First-principles data

| Crystal | Space group | Case | Method | Cell volume per atom [Å³/atom] | lab value |
|---|---|---|---|---|---|
| VO$_2$ (vanadium dioxide) | No. 102 | non-spin-polarized | r2SCAN meta-GGA | 10 | VO2 (P21/c): volume 9.84 Å³/atom (diffraction) |
| Au$_4$AgI$_4$Cl | No. 24 | - | HSEsol | 37 | - |
| Ag$_2$KFrTe$_2$ | No. 164 | - | DFT (PBEsol) | 34 | - |
| USc$_3$Na$_4$S$_8$ | No. 166 | - | r2SCAN meta-GGA | 21 | - |
| MnNi3 | R-3m | - | r2SCAN meta-GGA | 11 | MnNi3 (Pm-3m): volume 11.60 Å³/atom (diffraction) |
| PuPb$_2$CsO$_6$ | No. 146 | - | r2SCAN meta-GGA | 20 | - |
| WAlO4 | C2/m | - | PET-OMAD-S+D3(BJ) (machine-learned potential) | 10 | volume 9.78 Å³/atom (diffraction) |
| Sn$_2$HgAg$_2$Br$_6$ | No. 2 | - | r2SCAN+rVV10 | 29 | - |
| Bi (bismuth) | No. 59 | - | r2SCAN+rVV10 | 35 | Bi (R-3m): volume 35.38 Å³/atom (diffraction) |
| Ni$_2$Sr$_2$Si | No. 166 | - | r2SCAN+rVV10 | 25 | - |
| SnCaTe$_2$ | No. 141 | - | r2SCAN+rVV10 | 32 | - |
| HgAg$_2$SiSeTe$_3$ | No. 8 | - | MACE-MPA-0+D3(BJ) (machine-learned potential) | 30 | - |